First-principles data

| Compound | Symmetry | Case | experiment | Theory | Remark | Result |
|---|---|---|---|---|---|---|
| Sr3AgNiO5 | Imm2 | - | - | r2SCAN linear response | - | energy width of the spin-wave dispersion from a linear-response (LR) calculation 30 meV; linear-response magnon speed 10.3 km/s |
| Sc3N2S | P-3m1 | - | - | DFT (r2SCAN) | - | phonon-limited resistivity at room temperature along the most conductive direction (r2SCAN) 11.80 uOhm cm; ρ_max/ρ_min over crystal directions in r2SCAN 5.44; Ziman resistivity ρe-ph at T = 77 K (r²SCAN) 0.63 uOhm cm; phonon-limited temperature coefficient of resistivity α (300 K) 0.48 % per K; r2SCAN Drude scattering time τ at room temperature 20.7 fs; plasma energy ħω_p (r2SCAN) 3.82 eV |
| Zr3TiN4 | Pm-3m | Ti(Zr)^{×} defect, 32-atom host supercell, chemical potentials taken from the elemental phases | - | PET-OMat-S (machine-learned potential) | - | formation energy E_f 0.3 eV |
| W2Al3 | I4/mmm | - | - | WC | - | D(E) averaged from about 0.2 eV below to about 0.2 eV above EF 0.476 states/eV per atom |
| TaNbN2 | Imm2 | (100) face, film 7.4 angstroms in thickness | - | DFT (PBE) | - | work function 4.2 eV |
| Ga2AlSb3 | I-4m2 | - | - | DFT (PBEsol) | - | lattice parameter along the a axis 4.352 Å; lattice parameter c 18.27 Å; density 5.104 g/cc; average nearest-neighbor distance ⟨dNN⟩ 2.653 Å |
| Fe3Si | Fm-3m | - | net moment = 1.2 μB/atom (roughly) | DFT (PBE) | - | net magnetization 1.2 μ_B/atom |
| Sm3GaO6 | Cmc21 | - | - | hybrid DFT (HSE06) | - | density 7.20 g/cc; ΔE vs. competing phases -13 meV per atom |
| Li3Ga3(BO3)4 | I-43d | - | - | DFT (r2SCAN) | - | net magnetization 0.0 μ_B/atom |
| SrMg2As2 | P-3m1 | with the lattice vectors of SrCd2As2 | - | DFT (PBEsol) | - | calculated E_gap 1.2 eV |
| diamond cubic Si | Fd-3m | - | highest zone-centre phonon = 520 cm⁻¹ (diamond cubic, single crystal, micro-Raman) | DFT (PBEsol) | without LO-TO splitting | highest optical phonon frequency at Γ 508 cm^-1 |
| CaMnCl6 | R3 | - | - | r2SCAN+U | - | net magnetization 0.4 μ_B/atom |
| NOF3 | P-3m1 | - | - | hybrid DFT (HSE06) | - | calculated direct gap Eg^dir 7.53 eV |
| BP | P3m1 | - | BP (F-43m): shear modulus = 136 GPa, Young's modulus = 324 GPa | DFT (r2SCAN) | - | shear elastic modulus 174 GPa; elastic modulus 389 GPa |
| LiOsO2F2 | I41md | - | - | DFT (r2SCAN) | - | formation enthalpy -2.0 eV per atom |
| LiAlTeCl2 | Pmn21 | - | - | DFT (r2SCAN) | - | average volume per atom 28 Å³ per atom |
| Ba5In4Te4S7 | Imm2 | - | band gap = 2.13 eV (optical absorption edge) | hybrid DFT (HSE06) | - | calculated E_gap 2.0 eV |
| NbWGeSi3 | Cm | - | - | DFT (LDA) | - | D(E) averaged from about 0.4 eV below to about 0.4 eV above EF 0.265 states/eV per atom |
| Rb2TlSn3F9 | P31m | - | - | DFT (PBEsol) | - | net magnetization 0.0 μ_B/atom |
| Y4MnFe3O12 | P-1 | - | - | DFT (r2SCAN) | - | density 5.71 g/cc; ΔE vs. competing phases 7 meV per atom; energy of cohesion 6.25 eV per atom |
| SrCaCu2O4 | P4/mmm | - | - | r2SCAN+rVV10 | - | maximum local magnetic moment 0.46 Bohr magnetons; magnetisation μ0M 0.00 T; lowest energy among non-FM spin configurations, referenced to FM -33 meV per magnetic atom |
| CaBiO2Br | I4mm | - | - | DFT (r2SCAN) | - | clamped-ion dielectric permittivity ε(∞) 4.46; lowest optical phonon frequency at Γ 58 cm^-1; frequency of the highest optical mode at the Γ point (LO–TO splitting included) 536 cm^-1; mean infrared-active phonon frequency 78 cm^-1 |
| 4H-SiC:Al ([Al] = 10^17.4 cm⁻³, growth temperature 1200 °C, anion share 1) | - | - | - | VASP (PBEsol with hybrid band edges) | an upper limit | log₁₀(compensating charge density/cm⁻³) 12 |
| Rb2KLuF6 | Fm-3m | - | - | DFT (r2SCAN) | - | formation enthalpy -3.5 eV per atom |
| rock-salt YS | Fm-3m | - | volume = 20.65 Å³/atom (diffraction) | SevenNet-0 (machine-learned potential) | - | average volume per atom 21 Å³ per atom |
| AuTl2Br | I4/mcm | - | - | r2SCAN+rVV10 | - | average volume per atom 27 Å³ per atom |
| YIr4B4 | P42/nmc | - | - | DFT (r2SCAN) | - | average volume per atom 12 Å³ per atom |
| TiN | Fm-3m | with the lattice vectors of HfN | unstrained TiN (rock-salt (B1), Fm-3m): band gap = 0 eV (a metal, no gap) | DFT (PBEsol) | - | calculated E_gap 0.0 eV |
| Mg2C2O3Se3 | C2 | P(O) defect (3-fold site), sublattice concentration 1/9 | - | DFT (LDA) | - | net spin magnetisation per cell 1 Bohr magnetons; largest local magnetic moment (spin contribution) 0.541 Bohr magnetons |
| Sr5Mn3O8 | F222 | - | - | r2SCAN+U | the magnetic order is undecided | maximum local magnetic moment 4.28 Bohr magnetons; magnetisation μ0M 0.25 T; lowest energy among non-FM spin configurations, referenced to FM -5 meV per magnetic atom |
| SnP3 | R-3m | - | - | DFT (PBEsol) | - | clean-limit coherence length 1340 nm; product λ⟨ω²⟩ of EPC constant and mean square phonon frequency 268 meV²; λL (clean limit) 67 nm; electron-phonon-coupling-weighted log-average phonon energy 17.7 meV |
| RbAuO | I4/mmm | - | - | the Wannier-Mott model (on r2SCAN's masses and permittivity) | - | exciton Bohr radius (Wannier-Mott model) 4.6 Å; Wannier–Mott exciton Rydberg energy Ry* 0.437 eV |